Computed values

Th6As2P3S (space group C2/m) by r2SCAN+rVV10 => formation energy -1.76 eV per atom
Mg₄CuAl (space group I422, tetragonal) by GGA-PBEsol => formation energy -0.04 eV per atom
Zn₃NiS₅ (space group P2₁, monoclinic) by r2SCAN+rVV10 => formation energy -0.69 eV per atom
L12 YPd₃ (space group Pm-3m, cubic) by r2SCAN+D3 => formation energy -0.89 eV per atom [experimental value: formation enthalpy -316 kJ/mol (by direct synthesis calorimetry)]
Mg9Si5 (space group R-3c) by r²SCAN => formation energy -0.13 eV per atom
Au₅Ag₄ (space group I4/mmm, tetragonal) by PET-MAD-S 1.6 (machine-learned potential) => formation energy -0.04 eV per atom
Ni₂HfSi (space group Pmma, orthorhombic) by r²SCAN => formation energy -0.60 eV per atom
half-Heusler TiIrSb by r²SCAN => formation energy -0.94 eV per atom